DFT results

Task: estimate the r2SCAN with spin–orbit coupling result for ordered CdGe0.5Si0.5As2 (I-4) (remark: The undoped crystal's own electrons and holes change the coefficient by 10 μV/K or more up to 10¹⁸ per cm³ at 900 K, and the second set's often at heavier doping and lower temperature too. Those values hang on the gap, and on giving electrons and holes the same relaxation time. r2SCAN usually makes a gap too narrow. HSE06 gives these bands a gap of 1.01 eV).
Answer: undoped conductivity over relaxation time (600 K) 0.0058 ×10¹⁸ per Ω m s and undoped conductivity over relaxation time (900 K) 0.086 ×10¹⁸ per Ω m s

Q: What does DFT-r2SCAN give for ordered InP0.25Sb0.75 (P3m1) (same cell size and shape as In4AsSb3)?
A: The lowest optical phonon at the zone centre (negative if imaginary) is 30.43 cm⁻¹.

Q: What does MACE-MPA-0 (machine-learned potential) give for CaRhFeP2 (I-4m2) (remark: without LO-TO splitting)?
A: The highest zone-center phonon is 310 cm⁻¹.

Task: estimate the DFT-HSE06 result for Bi_Si at the C54-TiSi2(111)/Si(001) interface (incorporated dose: 1.12x10^14 at/cm2) (remark: an idealized interface; the same calculation in r2SCAN failed its lab check).
Answer: segregation energy (from the interior of Si) -1.10 eV, segregation energy (from the interior of C54-TiSi2) -1.74 eV, partition energy (inside C54-TiSi2 less inside Si) 0.63 eV and shift of the electron barrier (doped less clean) -0.01 eV

Task: estimate the DFT-HSE06 result for ScCuSi (P-62m) (same cell size and shape as ScRuSi).
Answer: density of states within about 0.2 eV of the Fermi level 0.358 states/eV per atom

Q: What does r2SCAN with HSE06 band edges give for As at a substitutional site in hexagonal diamond silicon (in the growth environment that most promotes this defect)?
A: The formation energy with Fermi level at valence band top (charge +1) is 0.03 eV and the formation energy with Fermi level at valence band top (charge 0) is 0.98 eV.

Q: What does r2SCAN+rVV10 give for Cr substituting for W (site 1 of 2) in W2VSnS8 (Cm) (1 in 4) (remark: doubtful: it includes the strain energy of another functional's geometry)?
A: The substitution energy is 0.74 eV.

Task: estimate the DFT-r2SCAN result for chalcopyrite cadmium tin arsenide (I-42d).
Answer: density 5.58 g/cm³, energy above competing phases -63 meV/atom and cohesive energy 2.72 eV/atom
Experimentally, it has a density of 5.72 g/cm³ (chalcopyrite).

Q: What does r2SCAN with HSE06's shift give for Ge37Se37Te26 glass (remark: a learned potential made the glass)?
A: The refractive index at 1550 nm is 3.353.

Q: What does r2SCAN+U give for RbCrF4 (C2/c)?
A: The energy above hull is 1 meV/atom and the density is 4.00 g/cm³.

Q: What does DFT-r2SCAN give for HfTaW14 (Cmmm)?
A: The field gradient Vzz (Hf) is 2.63 ×10²¹ V/m², the field gradient's asymmetry (Hf) is 0.17, the quadrupole coupling size (Hf) is 215 MHz, the highest NQR line (Hf) is 45.9 MHz, the field gradient Vzz (Ta) is -4.28 ×10²¹ V/m² and the field gradient's asymmetry (Ta) is 0.64.

Task: estimate the DFT-HSE06 result for the (111) surface of ceria (CeO2) (Fm-3m) (9.3 Å film).
Answer: computed smallest direct gap 3.695 eV
As measured, bulk CeO2 (fluorite, Fm-3m) has a smallest direct gap of 3.37 eV (powder, diffuse reflectance).

Q: What does DFT-r2SCAN give for LaCuSeS (P2_1/c) (at 300 kelvin)?
A: The median free path (heat carriers) is 25 nm, the median speed (heat carriers) is 2.2 km/s and the median lifetime (heat carriers) is 9.7 ps.

Q: What does HSE06 with spin–orbit coupling give for electrons in rubidium hexafluorobismuthate (R-3)?
A: The Seebeck coefficient at 600 K (doping 1e+18 per cm³) is -602 μV/K, the Seebeck coefficient at 600 K (doping 1e+19 per cm³) is -404 μV/K, the Seebeck coefficient at 600 K (doping 1e+20 per cm³) is -214 μV/K and the Seebeck coefficient at 600 K (doping 1e+21 per cm³) is -68 μV/K.

Task: estimate the r2SCAN+rVV10 with HSE06 band edges result for Er incorporated on the Zn sublattice in ordered Mg0.75Zn0.25Se (P-43m) (in the growth environment that most promotes this defect).
Answer: formation energy with Fermi level at valence band top (charge +1) -1.01 eV, formation energy with Fermi level at valence band top (charge 0) 2.19 eV and formation energy with Fermi level at valence band top (charge -1) 6.01 eV

Q: What does r2SCAN+U and HSE06 give for MnP2O7 (P-1)?
A: The electronic permittivity is 3.64, the ionic permittivity is 4.45, the refractive index is 1.91, the birefringence is 0.166, the reflectance below the gap is 0.098 and the electronic polarisability is 13.2 Å³ per formula unit.